Computed values

Formula & Space group & Case & Functional & Remark & Result & experiment \\
\hline
TaV2W2Si10 & I4/mmm & - & r2SCAN & - & Ta 5d orbital occupancy per atom 4.4; DOS-weighted average of E − E$_F$ over occupied Ta 5d states -2.62 eV; V 3d orbital occupancy per atom 4.2; DOS-weighted average of E − E$_F$ over occupied V 3d states -1.74 eV; W 5d orbital occupancy per atom 5.4; DOS-weighted average of E − E$_F$ over occupied W 5d states -3.09 eV & - \\
CeMgPa2O8 & I-4m2 & - & r2SCAN & - & principal EFG component V$_{zz}$ at the Ce site 0.70 ×10²¹ V/m²; asymmetry parameter of the electric field gradient at Ce 0.00; principal EFG component V$_{zz}$ at the Mg site 0.044 ×10²¹ V/m²; asymmetry parameter of the electric field gradient at Mg 0.00; absolute value of the nuclear quadrupole coupling constant of magnesium 0.212 MHz; position of the highest-frequency peak in the magnesium NQR spectrum 0.064 MHz & - \\
C1 Cr1 Mn2 & Cmcm, No. 63 & neutral V$_\text{C}$ defect, supercell size: 24 atoms & r2SCAN & - & mean outward displacement of first-shell atoms from the defect site 0.010 Å; max. displacement of host atoms 0.056 Å & - \\
U2OsAl3 & P63/mmc & - & r2SCAN & metallic, and in good metals electrons carry most of the heat & B/G 1.56; speed of longitudinal sound waves 4.34 km/s; v$_t$ 2.55 km/s; mean sound speed 2.83 km/s; T$_D$ 317 K; theoretical minimum κ$_L$ 0.74 W/(m K) & - \\
Cu1 Hf1 Sc2 & P4/mmm, No. 123 & - & r2SCAN & - & interband imaginary permittivity ε″ at 0.5 eV 51; interband imaginary permittivity ε″ at 0.75 eV 38; interband imaginary permittivity ε″ at 1 eV 41; interband imaginary permittivity ε″ at 1.25 eV 32; interband imaginary permittivity ε″ at 1.5 eV 23; interband imaginary permittivity ε″ at 2 eV 13 & - \\
Ti2Pt2SnSi & Pm & Sn vacancy, site 1b at 0.37 0.5 0.62 & r2SCAN with HSE06 band edges & further charges may be stable & full width at half maximum of the emission band at 300 K for hole capture at charge -1 0.19 eV & - \\
O'3-sodium nickelate & C2/m, No. 12 & - & HSE06 & - & size of the largest magnetic moment inside any nickel atomic sphere 0.91 μB; size of the largest magnetic moment inside any oxygen atomic sphere 0.13 μB & ordered moment 1 μB (monoclinic Jahn-Teller distorted layered structure, powder, for Ni, neutron diffraction) \\
O6 Ti1 W1 Zn1 & P$\bar{3}$1c, No. 163 & - & r2SCAN & - & energy above hull (E$_{hull}$) 85 meV per atom; E$_{coh}$ 5.91 eV atom⁻¹; mass density 6.66 g/cc; E$_{form}$ (SOC) -2.445 eV atom⁻¹ & - \\
F1 P3 Sr5 & P6$_3$/mcm, No. 193 & - & r2SCAN+rVV10 & - & ΔE$_f$ -1.79 eV atom⁻¹ & - \\
TaO2F & Imma & - & r2SCAN shifted to the HSE06 gap & - & direct optical absorption onset E$_{onset}$ at 1 μm⁻¹ 4.26 eV; calculated absorption onset relative to the band gap 0.17 eV; direct optical absorption onset E$_{onset}$ at 10 μm⁻¹ 4.83 eV; direct-transition absorption coefficient α(589 nm) 0.00 per μm; ideal solar cell efficiency η (thickness L = 0.5 μm, direct absorption) 0.0 % & - \\
B1 O3 Rb1 Sr1 & P6$_3$/mmc, No. 194 & - & r2SCAN & - & ΔE$_f$ -2.69 eV atom⁻¹ & - \\
As1 Ca1 Ni1 & P6$_3$/mmc, No. 194 & - & r2SCAN & - & ΔE$_f$ -0.91 eV atom⁻¹ & - \\